{"compound": "tetragonal ScPt5Ga", "space_group": "P4/mmm", "method": "r2SCAN", "minimum platinum–gallium bond distance d_min [Å]": 2.54, "minimum scandium–platinum bond distance d_min [Å]": 2.80}
{"compound": "hexagonal CaP", "space_group": "P-62m", "system": "at T = 600 K", "method": "r2SCAN", "phonon thermal conductivity along the a axis [W/m·K]": 4.1, "lattice thermal conductivity along the b axis [W/m·K]": 4.1, "lattice thermal conductivity along the c axis [W/m·K]": 4.3}
{"compound": "tetragonal Sc4Cd3Al", "space_group": "P4/mmm", "method": "r2SCAN", "optical dielectric constant (real part, 633 nm)": -2.6, "imaginary part of the dielectric function at 633 nm": 17}
{"compound": "Cu2CdSiSe4", "space_group": "I-42m", "method": "r2SCAN", "conduction-band Fröhlich electron–phonon coupling constant": 0.230, "binding energy of the electron polaron [meV]": 5.6, "m*_pol (electron) [m₀]": 0.11, "hole Fröhlich coupling constant": 0.566, "hole polaron binding energy [meV]": 14, "effective LO phonon energy ħω_LO [meV]": 24}
{"compound": "monoclinic NaZnPO4", "space_group": "P2_1/c", "system": "Na_i", "method": "r2SCAN with HSE06 band edges", "remark": "further charges may be stable", "zero-phonon transition energy for hole capture by the q = 0 defect [eV]": 5.09, "d_FC (hole capture, initial charge state 0) [eV]": 2.14, "mean phonon energy ħω for hole capture at q = 0 [meV]": 51, "lower bound on the HR factor for hole capture at charge 0": 41.9, "classical barrier for nonradiative hole capture in charge state 0 [eV]": 1.01, "luminescence peak if a centre of charge 0 captures a hole radiatively [eV]": 2.95}
{"compound": "rhombohedral PmRhH6", "space_group": "R-3m", "method": "r2SCAN", "hole effective mass in the ab plane [m₀]": 0.38, "hole mass parallel to the c-axis [m₀]": 0.28}
{"compound": "orthorhombic ordered VPdGe0.5Si0.5", "space_group": "Pmc2_1", "system": "in the unit cell of Ta2Pd2GeSi", "method": "PBEsol", "density of states within about 0.4 eV of the Fermi energy [states/eV per atom]": 0.934, "spin polarization near the Fermi level [%]": 32.75, "G_H [GPa]": 43.54, "aggregate Young's modulus Y (VRH) [GPa]": 117.4, "largest on-site spin moment [μ_B]": 0.883, "VRH Poisson's ratio": 0.348}
{"compound": "orthorhombic Sc3CoGe2", "space_group": "Pnma", "method": "r2SCAN", "electric field gradient (EFG) V_zz at cobalt nuclei [×10²¹ V/m²]": 10.6, "EFG asymmetry parameter η at the Co site": 0.02, "Co quadrupolar coupling magnitude [MHz]": 108, "frequency of the uppermost Co NQR line [MHz]": 23.1}
{"compound": "C7H6CuMo2N4O7", "space_group": "P-1", "system": "(102) surface, ending in O (out of OH) over O, O, H (out of OH) and MoC3OH3", "method": "r2SCAN+rVV10", "outward displacement of the outermost O atoms relative to the slab centre [Å]": -0.01}
{"compound": "cubic Pt", "space_group": "Fm-3m", "system": "-2.4% [001] uniaxial strain", "method": "PET-MAD-S 1.6 (machine-learned potential)", "V/N [Å³ per atom]": 15.4, "experimental value": "unstrained Pt (Fm-3m): volume 15.09 Å³/atom (diffraction)"}
{"compound": "orthorhombic Mo2C", "method": "r2SCAN", "elastic shear modulus [GPa]": 157, "Young's modulus E [GPa]": 402, "lateral contraction ratio ν": 0.28, "density [g/cm^3]": 9.09, "incompressibility K [GPa]": 308, "universal anisotropy index (5G_V/G_R + K_V/K_R − 6)": 0.12, "experimental value": "shear modulus 139 GPa (ultrasonic pulse-echo), Young's modulus 351 GPa (ultrasonic pulse-echo), Poisson's ratio 0.264 (ultrasonic pulse-echo), density 9.06 g/cm³ (α, orthorhombic, X-ray density), bulk modulus 307 GPa (by high-pressure x-ray diffraction)"}
{"compound": "tetragonal EuInN", "space_group": "P4/nmm", "method": "r2SCAN", "electric field gradient (EFG) V_zz at indium nuclei [×10²¹ V/m²]": -18.4, "EFG asymmetry parameter η at the In site": 0.00, "In quadrupolar coupling magnitude [MHz]": 343, "frequency of the uppermost In NQR line [MHz]": 57.2, "electric field gradient (EFG) V_zz at nitrogen nuclei [×10²¹ V/m²]": 3.76, "EFG asymmetry parameter η at the N site": 0.00}